r2SCAN+rVV10 gives cubic Cs2CaCdCl6 (Fm-3m) a ⟨V_Bader⟩(Cs) of 37.9 Å^3, a ⟨V_Bader⟩(Ca) of 12.6 Å^3, a ⟨V_Bader⟩(Cd) of 15.3 Å^3 and a ⟨V_Bader⟩(Cl) of 32.1 Å^3.
r²SCAN gives La2Ag2Zn15 (R-3m) a modulus of elasticity in shear of 44.3 GPa, an elastic modulus (E) of 114 GPa, a Poisson's ratio ν of 0.28, a density ρ of 7.74 g/cc, a bulk modulus −V(∂P/∂V) of 87.6 GPa and an elastic anisotropy index Aᵁ of 0.07.
r2SCAN+rVV10 gives amorphous Al94Si6 oxynitride with 28% N (remark: a learned potential made the glass) a clamped-ion relative permittivity of 3.19 and an ε_s of 8.76.
r²SCAN predicts that dhcp Sm has a modulus of elasticity in shear of 20.3 GPa, an elastic modulus (E) of 51.4 GPa, a Poisson's ratio ν of 0.26, a density ρ of 7.38 g/cc, a bulk modulus −V(∂P/∂V) of 36.0 GPa and an elastic anisotropy index Aᵁ of 0.14. In experiments on Sm (R-3m), the shear modulus is 19.5 GPa (CRC handbook value). In experiments on Sm (rhombohedral, R-3m), the Poisson's ratio is 0.282, the density is 7.53 g/cm³ (293 K) and the bulk modulus is 37.8 GPa (300 K). In experiments on Sm (α-Sm type, R-3m), the Young's modulus is 49.7 GPa (298 K).
r2SCAN+rVV10 predicts that triclinic AgVICl6 (P1) has a ⟨V_Bader⟩(Ag) of 20.8 Å^3, a ⟨V_Bader⟩(V) of 9.1 Å^3, a ⟨V_Bader⟩(I) of 36.9 Å^3 and a ⟨V_Bader⟩(Cl) of 28.8 Å^3.
r2SCAN shifted to the HSE06 gap gives GaF3 (R-3c) a direct absorption onset at α = 1 μm⁻¹ of 8.01 eV, a calculated onset–gap separation (E_onset − E_gap) of 0.26 eV, a direct absorption onset at α = 10 μm⁻¹ of 8.43 eV, a 589 nm absorption coefficient due to k-conserving transitions of 0.00 per μm and an ideal PCE at 0.5 μm absorber thickness (direct transitions only) of 0.0 %.
r2SCAN+D3(BJ)+SOC predicts that monoclinic SrTeF6 (C2/m) has a calculated minimum vertical band gap of 4.459 eV.
r²SCAN gives Sc3CoAg (Fmmm) a ⟨V_Bader⟩(Sc) of 13.1 Å^3, a ⟨V_Bader⟩(Co) of 27.2 Å^3 and a ⟨V_Bader⟩(Ag) of 30.5 Å^3.
HSE06 gives Sr3MgGeN4 (Pnna) a maximum directional lattice thermal conductivity κ_lat at T = 300 K (BTE with HSE06 force constants) of 3.95 W/mK.
r2SCAN+U gives trigonal NaPuVBr6 (P-31c) an average Bader charge of Na of 0.89 e, an average Bader charge of Pu of 1.96 e, an average Bader charge of V of 1.37 e and an average Bader charge of Br of -0.70 e.
r2SCAN+D3(BJ) gives trigonal In3Ga3S3Te2Se (P31m) an E_form of -0.54 eV/atom.
r2SCAN+rVV10 predicts that triclinic NiAu2As2 (P-1) has an average volume per atom of 16.7 A^3/atom.
r²SCAN gives orthorhombic Ca2YGa8 (Immm) a perceptual lightness L* of 79, a CIE a* of 1, a CIE b* of 0.00 and a C* value in CIELAB color space of 1.
r2SCAN with HSE06 band edges predicts that a vacant Li site in cubic Li3AlN2 (Ia-3) (remark: further charges may be stable) has a PL FWHM (300 K, electron capture, initial charge 0) of 0.51 eV.
MS0 gives triclinic FeS6F2 (P-1) (spins alternating (010) planes) a maximum local spin moment of 3.615 Bohr magnetons.
r2SCAN+SOC predicts that YZn2Ge2 (Cmcm) has an average volume per atom of 18.4 A^3/atom.
r²SCAN gives orthorhombic Sc3BiSb2 (Immm) an average volume per atom of 26.0 A^3/atom.
r²SCAN predicts that V5MoCr4 (P4/mmm) (remark: metallic, and in good metals electrons carry most of the heat) has a bulk/shear modulus ratio of 2.24, a longitudinal sound velocity v_L of 5.71 km/s, a transverse sound velocity of 3.02 km/s, an average elastic wave velocity v_m of 3.38 km/s, a Debye temperature of 427 K and a κ_min of 1.2 W/mK.
r²SCAN predicts that orthorhombic SrYO(BO3) (Pnma) has a calculated min. direct gap of 4.80 eV.
r²SCAN predicts that tetragonal SrIr4In8 (I4/mmm) has a density of states at the Fermi level with spin-orbit coupling of 0.57 per eV per atom.
r²SCAN gives MnGaSe3 (Pnma) (remark: without LO-TO splitting) a highest Γ-point phonon frequency of 270 cm⁻¹.
HSE06+SOC gives p-type conduction in monoclinic Ca2B2O5 (P21/c) a Seebeck coefficient at 600 K and a carrier concentration of 1e+18 cm⁻³ of 750 μV K⁻¹, a Seebeck coefficient at 600 K and a carrier concentration of 1e+19 cm⁻³ of 552 μV K⁻¹, a Seebeck coefficient at 600 K and a carrier concentration of 1e+20 cm⁻³ of 353 μV K⁻¹ and a Seebeck coefficient at 600 K and a carrier concentration of 1e+21 cm⁻³ of 147 μV K⁻¹.
HSE06 gives hexagonal Al7C3N3 (P63mc) a calculated bandgap energy of 0.00 eV.
r2SCAN+SOC gives electrons as charge carriers in rhombohedral Sc2Se3 (R-3) (remark: The undoped crystal's own electrons and holes change the coefficient by 10 μV/K or more up to 10¹⁸ per cm³ at 900 K, and the second set's often at heavier doping and lower temperature too. Those values hang on the gap, and on giving electrons and holes the same relaxation time. r2SCAN usually makes a gap too narrow. HSE06 gives these bands a gap of 1.68 eV) a maximum PF/τ at 300 K of 25 ×10¹⁰ W/(m K² s), a maximum PF/τ at 600 K of 34 ×10¹⁰ W/(m K² s) and a maximum PF/τ at 900 K of 38 ×10¹⁰ W/(m K² s).
r2SCANh gives monoclinic Ga24SnSi7C8N24 (Cm) an E_form of -0.56 eV/atom.
r2SCAN with HSE06 band edges predicts that Mg in an interstitial position in wurtzite GaN (P63mc) (in the growth that favours it most) (remark: further charges may be stable) has an E_f(q = +2, E_F = E_VBM) of -0.24 eV, an E_f(q = +1, E_F = E_VBM) of 2.85 eV and an E_f(q = 0, E_F = E_VBM) of 6.02 eV.
r2SCAN+rVV10 predicts that hexagonal Pt2Si3(0001) on fcc copper(111) has an ideal work of separation (W_sep) of 2.73 J m⁻², a minimum distance across the interface d_min of 2.23 Å and a contact potential difference Φ(Pt2Si3) − Φ(Cu) of -0.775 eV.
r2SCAN+rVV10 with HSE06 band edges gives As-site O in tetragonal Cd2GeSiAs4 (I-4) (in the growth that favours it most) a midgap formation energy of 2.43 eV.
HSE06+SOC gives electrons as charge carriers in rhombohedral MgZr(SO4)3 (R3c) a maximum PF/τ at 300 K of 8.4 ×10¹⁰ W/(m K² s), a maximum PF/τ at 600 K of 7.3 ×10¹⁰ W/(m K² s) and a maximum PF/τ at 900 K of 6.4 ×10¹⁰ W/(m K² s).
MACE-MPA-0+D3(BJ) (machine-learned potential) gives triclinic AlSeCl7 (P1) (at 8 GPa) a frequency of the lowest Γ-point optical mode (negative values denote imaginary frequencies) of 72.44 cm⁻¹.
PBE predicts that cerussite (PbCO3) has an E_form of -1.39 eV/atom. Measurements on it find a formation enthalpy of -699.2 kJ/mol (cerussite, 298.15 K).
r2SCAN with HSE06 band edges gives Be-site Al in monoclinic BeSiAsP (Cc) a (1+/0) defect level above the top of the valence band of 1.67 eV and a (1+/0) defect level below the bottom of the conduction band of 0.04 eV.